formula	symmetry	case	functional	remark	result	experimental value
B2 OsAl	-	-	DFT-PBE	-	volume 13.8 Å³ per atom	-
TiO(OH)₂·H₂O	Cm	-	r2SCAN+rVV10	-	theoretical least direct gap 4.15 eV	-
BaMoF₄	I4/mcm	-	r2SCAN+U	-	theoretical least direct gap 3.77 eV	-
CrSiB	Cmcm	-	DFT-PBE	-	density 5.25 g/cm³; energy above competing phases 112 meV/atom; cohesive energy 5.26 eV/atom; states at Fermi level 0.49 per eV per atom	-
ordered K₁.₅Na₀.₅BeF₄	P3̄m1	-	DFT-PBE	-	formation energy -3.06 eV per atom	-
NaCl-type strontium selenide	-	[001], [110] shear strain component = +6.75%	DFT (LDA)	-	energy relative to the unstrained cell 9.043 meV/atom; shear stress 1.488 GPa	-
ordered Mg₀.₅Zn₀.₅Se	P3m1	-	PW91	-	theoretical smallest direct gap 1.645 eV	-
AlMoC₂	P6̄m2	-	DFT-PBEsol	-	volume 11.4 Å³ per atom	-
TaV₂MoSe₆	R3	-	DFT-PBEsol	-	density of states within about 0.2 eV of the Fermi level 0.635 states/eV per atom; spin polarisation near the Fermi level 58.05 %; largest spin moment on one atom 1.593 μB	-
C15 Au₂Bi	-	-	PET-OMAD-S (machine-learned potential)	-	volume 20.8 Å³ per atom	volume 20.87 Å³/atom (diffraction)
ordered Ta₀.₅Nb₀.₅O₂	Cmmm	-	r2SCAN+rVV10, for the best-conducting or the mean polarisation	-	energy of the lowest plasmon for the best-conducting or the mean polarisation 3.14 eV	-
Ti2PTe2	R-3m	-	r2SCAN+rVV10	-	magnetic moment 0.00 μB per atom	-
TiNiGe	F4̄3m	with the lattice vectors of TiPtGe	r2SCAN+rVV10	-	magnetic moment 0.00 μB per atom	-
NaAu₂Sb	Fm3̄m	-	SevenNet-l3i5 (machine-learned potential)	-	bulk modulus 59 GPa	-
TiSiC₂	P4̄m2	-	DFT-r2SCAN	-	lowest optical phonon at the zone centre (negative if imaginary) 272.0 cm⁻¹	-
delafossite copper aluminum oxide	R3̄m	pressure: 16 GPa	DFT-PBE	-	volume 9.5 Å³ per atom	CuAlO2 (R-3m) at ambient pressure: volume 10.04 Å³/atom (diffraction)
L12 TaIr3	Pm-3m	-	revPBE	-	density of states within about 0.2 eV of the Fermi level 0.360 states/eV per atom; mean Fermi velocity 6.064 10⁵ m/s	-
TaWMo2	Fm-3m	-	DFT-r2SCAN	-	volume 16.2 Å³ per atom	-
Zr₃V₂Si₃B	P6₃/mcm	-	a learned potential, which relaxed it where DFT didn't	-	volume, as a learned potential alone relaxes it 15.07 Å³ per atom; formation energy, as a learned potential alone relaxes it -0.781 eV per atom; energy above rivals, as a learned potential alone relaxes it 89 meV per atom	-
TaFeSi	Pnma	double counting: fixed, kelvin: 600	PBEsol+DMFT at 600 K with a fixed double counting, paramagnetic	-	paramagnet's gap by DMFT 0.0 eV; mass enhancement by DMFT 2.2; electronic heat capacity coefficient γ by DMFT, per formula unit 21.7 mJ/(mol K²); paramagnet's largest lasting local moment along one axis by DMFT 0.9 μB; largest instantaneous local moment along one axis by DMFT 1.90 μB	-
ordered YSc₀.₅In₀.₅N₂	R3̄m	-	PET-MAD-S 1.6 (machine-learned potential)	without LO-TO splitting	highest zone-center phonon 602 cm⁻¹	-
HfBe2C2	P-3m1	-	DFT-r2SCAN	-	density 7.98 g/cm³; energy above competing phases 54 meV/atom; cohesive energy 6.39 eV/atom; states at Fermi level 0.05 per eV per atom	-
TiCoZnAl₄	P4/mmm	-	DFT-r2SCAN	-	volume 14.8 Å³ per atom	-
TaW2	P-3m1	-	DFT-r2SCAN	-	phonon-limited resistivity at 300 K 4.3 μΩ cm	-